Laboratory data

| formula | volume of the conventional unit cell [Å³], lab-measured |
|---|---|
| VN (cubic, Fm-3m, Z = 4, at 21.5% N) | 70.65 |
| Ho (hcp, P63/mmc, 2 atoms per cell) | 62.23 |
| K2HC3N3O3 (Cmcm, 48 atoms per cell, 293 K, diffraction) | 597.4 |
| CsCdCl3 (Pm-3m, Z = 1, diffraction) | 140.6 |
| Lu2Co17 (Th2Ni17 type, P63/mmc, 38 atoms per cell) | 483.3 |
| YH2 (Fm-3m, Z = 4, 295 K, X-ray diffraction) | 140.7 |
| Tl4CrI6 (Cccm, 44 atoms per cell, diffraction) | 1565 |
| HgS (F-43m, Z = 4, 295 K) | 199.3 |
| Bi2O3 (P-4b2, 20 atoms per cell, diffraction) | 337.5 |
| SnAs (Fm-3m, 8 atoms per cell, powder X-ray diffraction) | 187.6 |
| Ta2S (Pbcm, Z = 12, diffraction) | 624.8 |
| CsVCl3 (hexagonal, CsNiCl3 type, P63/mmc, 10 atoms per cell) | 273 |
| Ca3AsN (Pnma, Z = 4, diffraction) | 431.8 |
| LaFe4P12 (Im-3, 34 atoms per cell, powder) | 480.3 |
| Y5Mg5Al12Fe4Si6 (P4/mmm, 32 atoms per cell, 296 K, diffraction) | 558 |
| C10H7 (P21, Z = 4, 180 K, diffraction) | 677.3 |
| SmOF (Pnma, Z = 4, single crystal, single-crystal X-ray diffraction) | 162.3 |
| Cs3NpCl4O2 (C2/c, 40 atoms per cell, diffraction) | 1276 |
| TbNiAl2 (Cmcm, 16 atoms per cell, polycrystal, X-ray powder diffraction) | 285.9 |
| CdGeO3 (C2/c, Z = 8, diffraction) | 519.3 |
| Mn (α, I-43m, 58 atoms per cell) | 706.9 |
| K2Sn2O3 (R-3m, hexagonal axes, 21 atoms per cell, diffraction) | 446.8 |
| K3Sb (Fm-3m, Z = 4) | 612 |
| CoAg3H6C6N8 (C2/c, Z = 4, diffraction) | 1434 |